First-principles data

crystal; symmetry; system; method; remark; result; observed
Rb2SrPuO6; Fm-3m; -; r²SCAN with spin–orbit coupling; -; "SOC-induced valence-band spin splitting 0.00 meV; linear-in-k valence-band spin-splitting parameter 0.00 eV Å; conduction-band spin splitting Δc 0.00 meV; SOC-induced spin-splitting parameter α (conduction band) 0.00 eV Å"; -
Zn(HF)2(AsF6)2; P-1; -; r²SCAN+rVV10; -; average volume per atom 12 A^3/atom; -
Hf4RhAu; P4/mmm; -; r²SCAN; -; "Bader volume averaged over Hf sites 17.5 Å³; Bader volume averaged over Rh sites 22.2 Å³; Bader volume averaged over Au sites 24.6 Å³"; -
Bi3AsS6; Cmc2_1; p-type transport; r²SCAN with spin–orbit coupling; The undoped crystal's own electrons and holes change the coefficient by 10 μV/K or more up to 10¹⁸ per cm³ at 900 K, and the second set's often at heavier doping and lower temperature too. Those values hang on the gap, and on giving electrons and holes the same relaxation time. r2SCAN usually makes a gap too narrow. HSE06 gives these bands a gap of 1.38 eV; "maximum power factor divided by relaxation time at 300 K 20 ×10¹⁰ W/(m K² s); maximum power factor divided by relaxation time at 600 K 28 ×10¹⁰ W/(m K² s); maximum power factor divided by relaxation time at 900 K 31 ×10¹⁰ W/(m K² s)"; -
Fr2SnSeS2; C2/m; -; r²SCAN+rVV10; -; "convex hull distance ΔE_hull 0.0 meV per atom; mass per unit volume 5.12 g/cm^3; formation energy with SOC -1.103 eV atom⁻¹"; -
RhAgZn2; P4/mmm; -; r²SCAN; -; "ratio of absorption cross-section to particle volume for a small sphere suspended in water at wavelengths of 400 to 700 nm 25 μm²/μm³; ratio of absorption cross-section to particle volume for a small sphere suspended in water at wavelengths of 700 to 1350 nm 5.8 μm²/μm³"; -
Mg2Ni5Si4; Fmmm; -; r²SCAN; -; average volume per atom 14 A^3/atom; -
Pd3Sn; Pmmn; -; r²SCAN; -; "real permittivity ε′ at 633 nm -6.4; imaginary permittivity ε″ at 633 nm 15"; -
CaGe4O9; P321; -; HSE06; -; theoretical electronic band gap 5.1 eV; -
YMg2Al2; I4/mmm; -; r²SCAN; -; "unscreened intraband plasma energy 4.42 eV; lowest volume plasmon energy Ep 12.71 eV; negative of the ratio of the real to the imaginary part of the permittivity at 633 nm 0.42; solar absorptance αs (opaque) 39 %; daylight transmission at 10 nm thickness 26 %; hyperbolic bandwidth 0.00 eV"; -
LaPd3Ge; Cmcm; -; r²SCAN; -; "wavelength of the dip in reflectivity 510 nm; reflectance at the local minimum of the reflection spectrum 46 %"; -
pyrite iron(II) disulfide; -; -; r²SCAN; -; "C11 407 GPa; C12 29.8 GPa; C44 121 GPa"; C11 362 GPa (pyrite, single crystal), C12 31 GPa (single crystal, 300 K), C44 109.4 GPa (single crystal, 300 K)
MgLaRhSi2; I-4m2; -; WC; -; electronic density of states near the Fermi level (within about 0.2 eV) 0.436 states/eV per atom; -
C12H8CoN10; C2/m; -; r²SCAN+rVV10; -; "electron density-of-states effective mass 6.9 m₀; CB effective density of states at 300 K 4.6e+20 per cm³; separation between the lowest conduction band and the next one of the same spin 0.00 eV; energy separation to the opposite-spin conduction band minimum 0.03 eV; density of states effective mass of holes 16 m₀; effective density of states at the valence band edge at 300 K 1.5e+21 per cm³"; -
ordered CdTe0.5S0.5; I-42d; -; r²SCAN with spin–orbit coupling; -; "undoped Seebeck coefficient at 600 K -715 μV K⁻¹; undoped Seebeck coefficient at 900 K -488 μV K⁻¹"; -
zirconium triselenide (ZrSe3); P2_1/m; B atom occupying a Se lattice site (BSe) (site 3 of 3), 1 in 24; HSE06+D3(BJ); -; ΔE_sub 4.5 eV; -